Calculated properties

r2SCAN+U gives Ba₂CrOsO₆ (P-3m1, No. 164) a theoretical direct gap Eg^dir of 1.29 eV.
DFT-PBEsol predicts that Sn2Ge3SiN8 (Cm) (remark: doubtful) has a static εr of 17.
DFT-PBEsol predicts that Sm₃TaO₇ (Ama2, No. 40) has an atomic volume of 14 Å^3/atom.
DFT (LDA) predicts that a sheet of ordered InTe₀.₅Se₀.₅ (R3m, No. 160) (2-layer slab) has a cleavage energy of 0.2 J/m2.
HSE06+D3 predicts that SbSBr (C2/m, No. 12) has a magnetic moment of 0.0 μB per atom.
DFT-r2SCAN predicts that WCo₂Al (P4/mmm, No. 123) has a lowest zone-centre optic mode frequency (negative when imaginary) of 154.9 cm-1.
optB88-vdW gives Nb₂Hf₂C₃ (I4/mmm, No. 139) (with the lattice vectors of Nb₂W₂C₃) a N(E) within ~0.2 eV of EF of 0.578 states/eV per atom.
DFT-HSE06 predicts that Hg₂GeS₄ (Pmn2₁, No. 31) has a theoretical direct gap Eg^dir of 2.12 eV.
r2SCAN+rVV10 predicts that NaBi₂InS₄ (Imma, No. 74) has a density ρ of 5.80 g/cm³, an energy relative to competing phases of 106 meV atom⁻¹, a cohesion energy of 3.29 eV atom⁻¹ and a density of states at the Fermi energy of 0.02 per eV per atom.
r2SCAN+rVV10 gives ordered K₀.₅Li₁.₅Se (C2/m, No. 12) a frequency of the lowest-lying optical mode of 55 cm-1, a top of the phonon spectrum at Γ with the LO–TO correction applied of 521 cm-1 and a total hyperbolic bandwidth of 235 cm-1.
r2SCAN+rVV10 predicts that ordered Hg₀.₂₅Zn₀.₇₅O (C2/c, No. 15) has a density ρ of 7.27 g/cm³, an energy relative to competing phases of 39 meV atom⁻¹ and a cohesion energy of 3.47 eV atom⁻¹.
Experimentally, Na (Im-3m) has a volume of 37.98 Å³/atom (78 K, diffraction). DFT (LDA) predicts that Na (Im-3m) has an atomic volume of 33 Å^3/atom.